Calculated properties

Within SOGGA, the (110) ZnCuRhHf surface (No. 216) (4.4-Å-thick slab) (remark: doubtful: it includes the strain energy of another functional's geometry) is found to have a specific surface energy of 1.85 J/m². Ag4Br5F2 (C2/m) was studied in DFT-HSE06, where its magnitude of the largest Ag magnetic moment within atomic spheres equals 0.29 Bohr magnetons and its magnitude of the largest Br magnetic moment within atomic spheres equals 0.21 Bohr magnetons. V4OF11 (P1) was studied in r2SCAN+SOC, where its net spin magnetization equals 0.41 T. the (010) ZrLu2O5 surface (No. 63) (10.9-Å-thick slab) was studied in HISS+SOC, where its surface electron affinity (EA) equals 2.98 eV. HfSnPtS6 (P3m1) was studied in DFT (LDA) (remark: doubtful: it includes the strain energy of another functional's geometry), where its E_form equals -0.91 eV/atom. Li3AsO4·8H2O (No. 1) was studied in r2SCAN+rVV10, where its calculated energy gap equals 5.13 eV. Gd3Zn11 (Immm) was studied in DFT-r2SCAN, where its atomic volume equals 17.7 Å³ per atom. When it is measured, the volume is 18.25 Å³/atom (diffraction). Within DFT-r2SCAN, L12 Au3Ni (No. 221) is found to have a lowest zone-center optical phonon frequency (negative if imaginary) of 83.73 cm⁻¹. Within r2SCAN+rVV10, Rb2UZr2Se6 (C2/m) is found to have a magnetic moment at the U site of 2.42 Bohr magnetons and a magnetic moment at the Zr site of 0.28 Bohr magnetons. Within DFT-r2SCAN, In4Zn3MgCa2 (No. 115) is found to have an absorptive part of the interband relative permittivity at 3 eV of 15 and an absorptive part of the interband relative permittivity at 5 eV of 3.9. The (100) surface of BaRu4Sn6 (I-42m) was studied in RPBE, where its specific surface energy equals 0.93 J/m². IrRuF6 (No. 148) (T = 600 K) was studied in DFT-r2SCAN, where its phonon frequency below which 50% of the heat is carried equals 67 cm⁻¹ and its phonon frequency below which 90% of the heat is carried equals 151 cm⁻¹.